Computed values

TiSrO3 in P4mm, no. 99 by DFT-LDA (remark: doubtful) => heat of formation -3.68 eV per atom [measured: TiSrO3 (perovskite, Pm-3m): formation enthalpy -1653 kJ/mol (galvanic cell measurements)]
In2Pu in P6/mmm, no. 191 by DFT (PBEsol) (remark: not the ground state; doubtful) => heat of formation -0.33 eV per atom